NaInC$_2$O$_6$ (R-3, rhombohedral) by hybrid DFT (HSE06) → volume 11.4 A^3/atom
NiAsP$_7$ (C2/m, monoclinic) by Slack's formula on r²SCAN+rVV10's elastic constants → lattice thermal conductivity estimated with the Slack equation at 300 K 8.3 W/mK
cesium tungsten oxide (Cs$_2$WO$_4$) (Fd-3m, cubic) by r²SCAN+rVV10 → calculated energy gap 4.32 eV
intermetallic CaCo$_5$ (P6/mmm, hexagonal) by DFT (r2SCAN) → mass density 6.62 g/cm^3, E$_{coh}$ 4.19 eV atom⁻¹, electronic density of states at the Fermi level N(E$_F$) 0.88 per eV per atom
lithium silver arsenide (Li$_5$AgAs$_2$) (P3m1, trigonal) by hybrid DFT (HSE06) → volume 16.2 A^3/atom
tantalum molybdenum rhodium silicide (Ta$_3$Mo$_2$Rh$_3$Si$_4$) (Pm, monoclinic) by DFT (r2SCAN) → mass density 10.95 g/cm^3, formation energy with respect to competing phases 88 meV per atom, E$_{coh}$ 6.52 eV atom⁻¹, electronic density of states at the Fermi level N(E$_F$) 0.37 per eV per atom
LiLuF4 (I41/a) by r²SCAN+U → ΔE$_f$ -4.02 eV atom⁻¹
CoKIO$_6$ (C222$_1$, orthorhombic) by r²SCAN+U → ΔE$_f$ -0.92 eV atom⁻¹
Mn$_2$OCl$_2$ (Fddd, orthorhombic) by r²SCAN+U+rVV10 → maximum altermagnetic splitting ΔE$_{max}$ 0.31 eV, average altermagnetic spin splitting 0.088 eV, energy of the lowest non-altermagnetic order relative to the lowest altermagnetic order 0.7 meV per magnetic atom
rock-salt LaS (Fm-3m), +2% biaxial strain in the (001) plane by rev-vdW-DF2 → volume 25.9 A^3/atom; vs measured: unstrained LaS (Fm-3m): volume = 24.24 Å³/atom (diffraction)
Li3Sb (Fm-3m) by GLLB-SC → m$_e$* 0.36 m₀
BeFe$_2$SO$_4$F$_4$ (Amm2, orthorhombic), start: r²SCAN by spin-polarised G0W0 from r²SCAN (with PBEsol+U's spin-orbit coupling added) → r2SCAN+G0W0 band gap with SOC 4.90 eV, exchange splitting of the conduction band edge from G0W0 on top of r2SCAN including spin-orbit coupling 0.00 eV, r2SCAN+G0W0+SOC separation between the conduction band edge and the lowest unoccupied d state 0.00 eV
potassium tin fluoride (KSn$_2$F$_5$) (P-1, triclinic) by hybrid DFT (HSE06) → calculated energy gap 4.11 eV
NaAlTi3O8 (Cm) by DFT (r2SCAN) → magnetization M 0.00 μB per atom
orthorhombic CuB4O7 (Cmcm) by DFT (r2SCAN) → ΔE$_f$ -2.25 eV atom⁻¹
palladium telluride (PdTe$_2$) (P-3m1, trigonal), at 2 gigapascals by SCAN → electronic DOS in a window of about ±0.2 eV centered on the Fermi energy 0.458 states/eV per atom, mean Fermi velocity ⟨v$_F$⟩ 7.379 10⁵ m/s
CsCl-type CuSc by PET-MAD-S 1.6 (machine-learned potential) → volume 17.1 A^3/atom; vs measured: volume = 17.26 Å³/atom (diffraction)
Cs2MgI2Cl2 (I4/mmm) by an independent-particle absorption spectrum (r²SCAN+rVV10, shifted to G0W0's gap) → birefringence at 230 nm 0.067, index of refraction n for 230 nm light 1.90, calculated offset of the absorption edge above E$_g$ 0.23 eV
lithium barium bismuth telluride (Li$_3$Ba$_2$BiTe$_3$) (Pmm2, orthorhombic) by r²SCAN+rVV10 → minimum plasma energy over polarizations 0.16 eV, total solar absorptance of a smooth, flat surface 58 %, quasi-static Q$_{LSPR}$ (−ε$_1$/ε$_2$) at 1064 nm 1.71, reflectance at 1064 nm 65 %, visible light transmittance of a film 10 nm thick 77 %, reflectivity difference ΔR between polarisations at λ = 1064 nm 61 points
ordered Ta$_{0.5}$Nb$_{0.5}$Mo (P2/m, monoclinic) by DFT-PBEsol → electrical resistivity at 300 K 5.5 μΩ-cm
Ca$_3$SiH$_2$ (Cmcm, orthorhombic) by r²SCAN+rVV10 → mass density 2.08 g/cm^3, formation energy with respect to competing phases 27 meV per atom, E$_{coh}$ 3.29 eV atom⁻¹
Ti$_6$C$_2$O (P-31m, trigonal) by PBEsol with the coupling to phonons → linear specific heat coefficient 32.70 mJ/(mol K²)
SbAl (I4$_1$/amd, tetragonal) by PET-OMAD-S (machine-learned potential) → volume 22.2 A^3/atom; vs measured: SbAl (F-43m): volume = 28.86 Å³/atom (diffraction)
perovskite caesium cadmium fluoride by HSE06@PBE → calculated energy gap 5.33 eV
zinc niobium nitride (Zn$_7$Nb$_2$N$_8$) (F-43m, cubic) by PBEsol, at 300 K with vibrations → atomic volume at 300 K with phonon contributions (PBEsol) 12.10 A^3/atom
Gd2Ta9Os9 (I4/m) by DFT (r2SCAN) → largest local moment 7.04 μ_B, net magnetization 0.47 T, spin polarization ratio at the Fermi energy (absolute value) 16 %, energy by which FM order is favored over the best competing order 1 meV per magnetic atom
TiBrCl (100) surface (P4/nmm, tetragonal), thickness t = 9.2 Å by DFT-PBEsol (remark: doubtful: the cells may differ in a second way, such as a distortion that only some of them made, so their differences needn't come from the stated change) → surface electron affinity χ 3.58 eV
Ag2Cd (Immm), (001) surface, 18.0 Å film by DFT-PBEsol (remark: doubtful: it includes the strain energy of another functional's geometry) → surface formation energy 1.11 J/m2
NaNiH3 (Pm-3m) by r²SCAN linear response, Monte Carlo → antiferromagnetic ordering temperature T_N from linear-response exchange parameters 791 K
tantalum iridium germanide (TaIrGe) (I4mm, tetragonal) by DFT-PBE → mass density 15.81 g/cm^3, formation energy with respect to competing phases 141 meV per atom, E$_{coh}$ 6.70 eV atom⁻¹, electronic density of states at the Fermi level N(E$_F$) 0.16 per eV per atom
potassium rhodium phosphide (KRh$_2$P$_2$) (I4/mmm, tetragonal) by r²SCAN+rVV10 → magnetization M 0.00 μB per atom
MnFe2O6 (P312) by r²SCAN+U → mass density 5.09 g/cm^3, formation energy with respect to competing phases 117 meV per atom